Simulation summary

## Fe2 Sc3 [P4132]
r²SCAN results
largest local moment: 2.78 μB
saturation magnetization: 0.31 T
abs(P(EF)): 19 %
energy of the lowest non-ferromagnetic order relative to the ferromagnetic state: 50 meV per magnetic atom

## Ge1 Ir1 U1 [Pnma]
r²SCAN results
largest local moment: 1.94 μB
saturation magnetization: 0.00 T
abs(P(EF)): 0.00 %
energy of the lowest non-ferromagnetic order relative to the ferromagnetic state: -48 meV per magnetic atom
experiment: ordered moment = 0.36 μB (TiNiSi type, single crystal, for U, 1.8 K, neutron diffraction)

## B1 Fe5 Sn2 [I4/mcm]
r²SCAN results
largest local moment: 2.59 μB
saturation magnetization: 1.32 T
abs(P(EF)): 46 %
energy of the lowest non-ferromagnetic order relative to the ferromagnetic state: 15 meV per magnetic atom

## GdBiFe2O6 [Pmn21]
r²SCAN results
remark: the magnetic order is undecided
largest local moment: 6.86 μB
saturation magnetization: 0.00 T
energy of the lowest non-ferromagnetic order relative to the ferromagnetic state: -186 meV per magnetic atom

## Mn1 O4 Ti2 [Pnnm]
r²SCAN results
largest local moment: 3.90 μB
saturation magnetization: 0.45 T
energy of the lowest non-ferromagnetic order relative to the ferromagnetic state: 5 meV per magnetic atom

## Ca1 O24 Re4 V6 [R-3]
HSE06 results
largest local moment: 1.29 μB
saturation magnetization: 0.00 T
energy of the lowest non-ferromagnetic order relative to the ferromagnetic state: -79 meV per magnetic atom

## Fe6CoPt2 [I4/mmm]
r²SCAN results
remark: the magnetic order is undecided
largest local moment: 3.10 μB
saturation magnetization: 2.08 T
abs(P(EF)): 65 %
energy of the lowest non-ferromagnetic order relative to the ferromagnetic state: 4 meV per magnetic atom

## Mg2MnN2 [C2/m]
r2SCAN+rVV10 results
largest local moment: 3.12 μB
saturation magnetization: 0.00 T
energy of the lowest non-ferromagnetic order relative to the ferromagnetic state: -152 meV per magnetic atom

## Zn7Ni8CoO16 [R-3m]
r2SCAN+U results
remark: the magnetic order is undecided
largest local moment: 2.58 μB
saturation magnetization: 0.04 T
energy of the lowest non-ferromagnetic order relative to the ferromagnetic state: -22 meV per magnetic atom

## Fe2 Nb1 [I4/mmm]
r2SCAN+rVV10 results
largest local moment: 2.44 μB
saturation magnetization: 1.06 T
abs(P(EF)): 1 %
energy of the lowest non-ferromagnetic order relative to the ferromagnetic state: 41 meV per magnetic atom

## SrIrO4 [Cm]
r²SCAN results
largest local moment: 0.33 μB
saturation magnetization: 0.04 T

## Mn1 O5 Sr2 Y1 [P-42m]
r2SCAN+U results
largest local moment: 3.13 μB
saturation magnetization: 0.00 T
energy of the lowest non-ferromagnetic order relative to the ferromagnetic state: -5 meV per magnetic atom

## Li8Mn3Si4O15 [P21]
r2SCAN+U results
largest local moment: 4.08 μB
saturation magnetization: 0.00 T
energy of the lowest non-ferromagnetic order relative to the ferromagnetic state: -6 meV per magnetic atom

## calcite-type CrBO3
r²SCAN results
largest local moment: 2.44 μB
saturation magnetization: 0.00 T
energy of the lowest non-ferromagnetic order relative to the ferromagnetic state: -3 meV per magnetic atom

## Gd1 H1 O1 [Pnma]
r²SCAN results
largest local moment: 6.85 μB
saturation magnetization: 0.00 T
energy of the lowest non-ferromagnetic order relative to the ferromagnetic state: -7 meV per magnetic atom

## Br7 La8 Ni4 [C2/m]
r²SCAN results
remark: the magnetic order is undecided
largest local moment: 0.24 μB
saturation magnetization: 0.00 T
abs(P(EF)): 0.00 %
energy of the lowest non-ferromagnetic order relative to the ferromagnetic state: -3 meV per magnetic atom

## Lu2 O6 Ru1 [C2/c]
HSE06 results
largest local moment: 0.87 μB
saturation magnetization: 0.00 T
energy of the lowest non-ferromagnetic order relative to the ferromagnetic state: -10 meV per magnetic atom

## Cu2 Ni1 O5 Si1 [C2/m]
r2SCAN+U results
largest local moment: 1.71 μB
saturation magnetization: 0.00 T
energy of the lowest non-ferromagnetic order relative to the ferromagnetic state: -6 meV per magnetic atom

## F6 Mn1 Pd2 [C2/m]
r2SCAN+U results
remark: the magnetic order is undecided
largest local moment: 4.17 μB
saturation magnetization: 0.00 T
energy of the lowest non-ferromagnetic order relative to the ferromagnetic state: -59.2 meV per magnetic atom

## CaNi2 [P6/mmm]
r²SCAN results
largest local moment: 0.36 μB
saturation magnetization: 0.00 T
abs(P(EF)): 0.00 %

## As1 Co8 Mn4 P1 Si2 [P4/mmm]
r²SCAN results
largest local moment: 3.29 μB
saturation magnetization: 1.45 T
abs(P(EF)): 100 %
energy of the lowest non-ferromagnetic order relative to the ferromagnetic state: 100 meV per magnetic atom

## NiAs-type VTe [P63/mmc]
r2SCAN+rVV10 results
largest local moment: 2.51 μB
saturation magnetization: 0.00 T
energy of the lowest non-ferromagnetic order relative to the ferromagnetic state: -164 meV per magnetic atom

## LiMn2Pd3 [P2/m]
r²SCAN results
largest local moment: 4.12 μB
saturation magnetization: 0.00 T
abs(P(EF)): 0.00 %
energy of the lowest non-ferromagnetic order relative to the ferromagnetic state: -89 meV per magnetic atom

## Pb2V3O9 [Cc]
r2SCAN+U results
largest local moment: 0.71 μB
saturation magnetization: 0.00 T
energy of the lowest non-ferromagnetic order relative to the ferromagnetic state: -1 meV per magnetic atom

## As3 Ge1 Mn2 [Imm2]
r²SCAN results
largest local moment: 3.98 μB
saturation magnetization: 0.00 T
abs(P(EF)): 0.00 %
energy of the lowest non-ferromagnetic order relative to the ferromagnetic state: -16 meV per magnetic atom

## Ni1 O6 Ru1 Sb1 [Cmmm]
r2SCAN+U results
largest local moment: 1.65 μB
saturation magnetization: 0.00 T
energy of the lowest non-ferromagnetic order relative to the ferromagnetic state: -107 meV per magnetic atom

## Ba2 O8 Ru3 [C2/m]
r²SCAN results
largest local moment: 1.01 μB
saturation magnetization: 0.00 T

## Ga1 Mn2 V1 [P4/mmm]
r²SCAN results
largest local moment: 3.30 μB
saturation magnetization: 0.84 T
abs(P(EF)): 66 %
experiment: Ga1 Mn2 V1 (Fm-3m): ordered moment = -1.28 μB (for Mn, 295 K, neutron diffraction at room temperature); Ga1 Mn2 V1 (L2_1, Fm-3m): saturation moment per atom = 0.415 μB

## B4 Fe1 W4 [C2/m]
r²SCAN results
remark: the magnetic order is undecided
largest local moment: 1.55 μB
saturation magnetization: 0.19 T
abs(P(EF)): 12 %
energy of the lowest non-ferromagnetic order relative to the ferromagnetic state: 2 meV per magnetic atom

## Co1 O6 P2 [C2/c]
r²SCAN results
largest local moment: 2.60 μB
saturation magnetization: 0.00 T
energy of the lowest non-ferromagnetic order relative to the ferromagnetic state: -13 meV per magnetic atom

## Co2 N2 U1 [P21/c]
r²SCAN results
remark: the magnetic order is undecided
largest local moment: 1.97 μB
saturation magnetization: 0.70 T
abs(P(EF)): 60 %
energy of the lowest non-ferromagnetic order relative to the ferromagnetic state: 0.0 meV per magnetic atom

## Ga1 Gd1 O2 [R-3m]
r²SCAN results
remark: the magnetic order is undecided
largest local moment: 6.82 μB
saturation magnetization: 0.00 T
abs(P(EF)): 0.00 %
energy of the lowest non-ferromagnetic order relative to the ferromagnetic state: -3 meV per magnetic atom